PBEsol run on SiGe (R3m, No. 160) (remark: without LO-TO splitting) finished: top zone-centre optical mode = 406 cm⁻¹; vs experimental value: Si0.5Ge0.5 (diamond-type random alloy, Fd-3m): highest zone-centre phonon 490 cm⁻¹ (film, 300 K, Raman scattering)
r²SCAN run on Mg-Pd-Pt-Ag compound MgPdPtAg (Pmmm, No. 47) finished: shear modulus μ = 52.6 GPa, E = 141 GPa, negative ratio of transverse to axial strain = 0.33, density = 11.4 g/cm³, B = 142 GPa, universal anisotropy = 1.4
r²SCAN run on Ti-Al-Sn compound Ti6AlSn (P-6m2, No. 187) finished: λ at the reflectance dip = 410 nm, reflectivity at the dip = 48 %
r²SCAN run on Cu2ZrSe2S (C2/m, No. 12) (remark: without LO-TO splitting) finished: top zone-centre optical mode = 328 cm⁻¹
r²SCAN run on AlCrZr12N16 (P4/mmm) finished: density = 6.35 g/cm³, decomposition energy ΔE_d (compound minus competing phases) = 25 meV atom⁻¹, cohesive energy = 6.83 eV atom⁻¹, N(E_F) = 0.15 per eV per atom
r²SCAN run on PbBiO2At (I4mm, No. 107) finished: number of electrons in occupied 6p states per Bi atom = 1.5, bismuth 6p band centre (filled states only, valence band top at zero) = -4.01 eV, number of electrons in occupied 2p states per O atom = 4.9, oxygen 2p band centre (filled states only, valence band top at zero) = -3.24 eV, number of electrons in occupied 6p states per At atom = 5.4, astatine 6p band centre (filled states only, valence band top at zero) = -1.52 eV
r²SCAN run on Gd2VO4(AsO4) (I-4m2, No. 119), at T = 300 K finished: phonon thermal conductivity in the a direction inside one 100 nm grain = 5.0 W m-1 K-1, intragrain lattice thermal conductivity along b for a grain size of 100 nm = 5.0 W m-1 K-1, lattice thermal conductivity κ_L of an individual 100 nm crystallite along the c axis = 6.1 W m-1 K-1
r2SCAN with HSE06 band edges run on Nb3Rh deposited on boron phosphide (001) (remark: this method failed its lab check) finished: electron injection barrier = 1.14 eV, hole injection barrier = 0.80 eV
r2SCAN+rVV10 run on C30H30Fe2N6O11 (C2, No. 5) finished: net magnetic moment μ = 0.00 μB/atom
HSE06 + SOC run on Si/Si0.46875Ge0.53125 on Si0.90625Ge0.09375(001) finished: conduction band offset of Si0.46875Ge0.53125 with respect to Si = 0.244 eV, valence band offset of Si with respect to Si0.46875Ge0.53125 = -0.508 eV, theoretical band gap of Si = 1.067 eV, theoretical band gap of Si0.46875Ge0.53125 = 0.803 eV
r2SCAN+rVV10 run on ZrPt2 (Immm) finished: D(E) averaged from about 0.2 eV below to about 0.2 eV above E_F = 0.512 states/eV per atom, average band velocity magnitude at E_F = 4.091 10⁵ m/s
r2SCAN and r2SCAN+rVV10 run on C2H12N6O8S2Zn (I-42d, No. 122) (remark: has imaginary modes) finished: high-frequency dielectric constant = 2.35, RI = 1.53, birefringence = 0.004, reflectivity below the band gap = 0.044, high-frequency polarizability α_∞ = 23.2 Å³ per formula unit, maximum polar-mode LO frequency ω_LO = 3664 cm⁻¹